BaSrNi₂O₆ [P6̄m2] by r²SCAN+rVV10 → mean atomic volume 12.4 Å^3/atom
BaPdSnBi [Cmcm] by r²SCAN+rVV10 → Sn 5p electron count per atom (filled states) 2.9, band center ε_5p − EF of occupied Sn states -2.64 eV, Bi 6s electron count per atom (filled states) 1.8, band center ε_6s − EF of occupied Bi states -10.99 eV, Bi 6p electron count per atom (filled states) 3.8, band center ε_6p − EF of occupied Bi states -2.54 eV
LaCo₂Ge₂ [I4/mmm] by r²SCAN → ΔEf -0.54 eV atom⁻¹
ordered Hg₀.₅Zn₀.₅Te [I4̄2d] by r²SCAN (remark: doubtful) → lattice thermal conductivity in the c direction at room temperature 1.447 W m⁻¹ K⁻¹
RbLi₂MnCl₆ [P1] by r²SCAN+U+rVV10 → Bader volume averaged over Rb sites 25.9 Å^3, Bader volume averaged over Li sites 4.0 Å^3, Bader volume averaged over Mn sites 9.7 Å^3, Bader volume averaged over Cl sites 31.4 Å^3
AgIn5Se4S4 [P-42m] by r²SCAN + SOC (remark: The undoped crystal's own electrons and holes change the coefficient by 10 μV/K or more up to 10¹⁸ per cm³ at 600 K and up to 10¹⁹ at 900 K, and the second set's often at heavier doping and lower temperature too. Those values, of which some even have their sign reversed, hang on the gap, and on giving electrons and holes the same relaxation time. r2SCAN usually makes a gap too narrow. HSE06 gives these bands a gap of 1.21 eV) → intrinsic Seebeck coefficient along the a axis at 600 K -289 μV K⁻¹, intrinsic Seebeck coefficient along the a axis at 900 K -176 μV K⁻¹, undoped thermopower at 600 K with ∇T along c -575 μV K⁻¹, undoped thermopower at 900 K with ∇T along c -400 μV K⁻¹
TaTiNbMo₃ [P2/m] by GGA-PBEsol → mean atomic volume 16.1 Å^3/atom
ScCuAl [P-62m] by r²SCAN → mean atomic volume 16.5 Å^3/atom
ML PdSe₂/NbN(100) interface by r²SCAN+rVV10 (remark: the sheet didn't stay whole) → vertical separation dz at the interface 2.618 angstrom, work function Φ of the contact 3.196 eV, vacuum level change (sheet-covered minus bare surface) 1.691 eV
La4SnBi2Te [I-4m2] by r²SCAN+rVV10 → density of states at the Fermi level with spin-orbit coupling 0.15 per eV per atom
C12H11ClN4O [P-1] by r²SCAN+rVV10 → ΔE_hull 256 meV per atom, E_coh 4.98 eV atom⁻¹, density ρ 1.55 g cm⁻³
AlVO4 [P-1], interstitial O by HSE → (-2/0) charge transition level above the VBM 2.80 eV, (-2/0) charge transition level below the CBM 1.91 eV
CsAsSe₂ [Pbca], Ni-on-As substitution (NiAs) by r²SCAN+rVV10 with HSE06 band edges → no. of unpaired electrons for defect charge -1 2, no. of unpaired electrons for defect charge -2 1
stannite Cu₂CdSiTe₄ [I4̄2m], interstitial H (Hᵢ) by the study of a defect in HSE06 (with r²SCAN+rVV10's lattice and size correction) → donor ionisation energy EC − ED calculated with HSE06 0.88 eV, defect acceptor ionization energy EA − EV calculated with HSE06 0.49 eV, min(ET − EV, EC − ET) for the deepest defect level in HSE06 0.49 eV, HSE06 formation energy of H_i⁺ at the VBM (H₂ gas reference) 1.43 eV
TiNbFeCo [F4̄3m] by r²SCAN → unscreened plasma frequency 3.82 eV, root-mean-square Fermi velocity 3.28 ×10⁵ m/s, product of resistivity and mean free path 12.2 ×10⁻¹⁶ Ω m², current spin polarization 11 %
Ta3NbC5 [Cm] by r²SCAN → average distance from Ta to its 6 nearest neighbors 2.205 angstrom, average distance from Nb to its 6 nearest neighbors 2.213 angstrom
Ba₃(PSe₄)(PO₄) [P1̄] by r²SCAN → average Ba vibrational frequency ωav 85 1/cm, average P vibrational frequency ωav 505 1/cm, average O vibrational frequency ωav 466 1/cm, average Se vibrational frequency ωav 125 1/cm
LaSc5Zn6 [Immm] by r²SCAN → La 5d electron count per atom (filled states) 3.3, band center ε_5d − EF of occupied La states -1.75 eV, La 4f electron count per atom (filled states) 0.2, band center ε_4f − EF of occupied La states -1.08 eV, Sc 3d electron count per atom (filled states) 2.1, band center ε_3d − EF of occupied Sc states -1.49 eV
Cu2S [P43212], F on S's site by HSE (remark: further charges may be stable) → (-1/+1) charge transition level above the VBM 1.05 eV, (-1/+1) charge transition level below the CBM 0.69 eV
barium hexafluorogermanate (BaGeF₆) [R3̄m] by r²SCAN (remark: has imaginary modes) → minimum phonon frequency (negative if imaginary) -35 1/cm, ω_max 657 1/cm, highest LO phonon frequency at Γ 654 1/cm
gamma-silicon nitride [Fd3̄m], free carriers (electrons) by HSE06 + SOC → 900 K Seebeck coefficient when doped to 1e+18 carriers per cubic centimeter -610 μV K⁻¹, 900 K Seebeck coefficient when doped to 1e+19 carriers per cubic centimeter -412 μV K⁻¹, 900 K Seebeck coefficient when doped to 1e+20 carriers per cubic centimeter -221 μV K⁻¹, 900 K Seebeck coefficient when doped to 1e+21 carriers per cubic centimeter -75 μV K⁻¹
ordered Ga₀.₄Al₀.₆N [Imm2], +4.5% shear strain between [001] and [100] by HSE → theoretical E_gap 4.31 eV; vs measured: Ga0.4Al0.6N (alloy, P63mc): band gap = 5.0 eV (film, 10 K, band-edge photoluminescence peak)
Zr3Ti2N5 [I4/mmm], (110) surface, 8.9 Å film by r²SCAN → average nearest-neighbor distance ⟨dNN⟩ 2.115 angstrom, height difference between the highest and lowest nuclei in the film 6.837 angstrom, shortest interatomic distance 1.978 angstrom
LiLuW₂O₈ [P2/c], at 600 K by r²SCAN → a-axis lattice thermal conductivity of a single 100 nm grain 1.8 W m⁻¹ K⁻¹, phonon thermal conductivity in the b direction inside one 100 nm grain 1.1 W m⁻¹ K⁻¹, intragrain lattice thermal conductivity along c for a grain size of 100 nm 1.5 W m⁻¹ K⁻¹
Cu2ZnSiSe4 [Pmn21], Zn on Si's site by r²SCAN with HSE06 band edges (remark: further charges may be stable) → no. of unpaired electrons for defect charge 0 0.00, no. of unpaired electrons for defect charge -1 1, no. of unpaired electrons for defect charge -2 0.00
Nb2O2(Se2O5)(SeO3)2 [Pc] by r²SCAN+rVV10 → density ρ 4.40 g cm⁻³, energy relative to the most stable decomposition products -14 meV per atom, E_coh 4.80 eV atom⁻¹
SrAg₂Ga₂ [I4/mmm] by HSE12s → bulk modulus K 54 GPa
B2AsSb [R3m] by GGA-PBEsol → min. optical phonon freq. at Γ (imag. as negative) 110.1 1/cm, lattice thermal conductivity (κxx + κyy + κzz)/3 at room temperature 288.9 W m⁻¹ K⁻¹, κL perpendicular to c at room temperature 338.0 W m⁻¹ K⁻¹, lattice thermal conductivity in the c direction at room temperature 190.6 W m⁻¹ K⁻¹, average lattice thermal conductivity of the isotopically pure crystal at room temperature 364.6 W m⁻¹ K⁻¹
C₁₁H₁₂CoN₂O₄ [P1̄] by r²SCAN+rVV10 shifted to the HSE06 gap → direct absorption onset at α = 1 μm⁻¹ 4.54 eV, theoretical excess of the optical onset over the energy gap 0.07 eV, direct absorption onset at α = 10 μm⁻¹ 6.07 eV, direct absorption coefficient at 589 nm 0.00 per μm, ideal PCE at 0.5 μm absorber thickness (direct transitions only) 0.0 %
Hf₃S₂SeTe₃ [P31m], 2D sheet, 1 layer by r²SCAN+D3(BJ) → cleavage energy Ecl 0.33 J/m²
AgAlSiTe₄ [I4̄] by PET-OMAD-S (machine-learned potential) → G_VRH 19.26 GPa, VRH Young's modulus 48.24 GPa, single-crystal elastic constant C11 45.74 GPa, single-crystal elastic constant C12 22.50 GPa, single-crystal elastic constant C13 25.88 GPa, single-crystal elastic constant C33 54.20 GPa
rock-salt gallium(III) nitride [Fm3̄m], Fe-on-Ga substitution (FeGa), 1 in 27 by HSE → theoretical occupied-unoccupied gap 1.816 eV